First-principles data

r²SCAN gives orthorhombic ordered Ta₀.₅Nb₀.₅Al₃ in Amm2 a calculated band-gap energy of 0.0 eV. In experiments on CdP2 (P43212), the band gap is 2.06 eV (single crystal, 300 K). HSE06+D3 gives beta-cadmium diphosphide a calculated smallest valence-to-conduction band separation at the same k-point of 2.30 eV.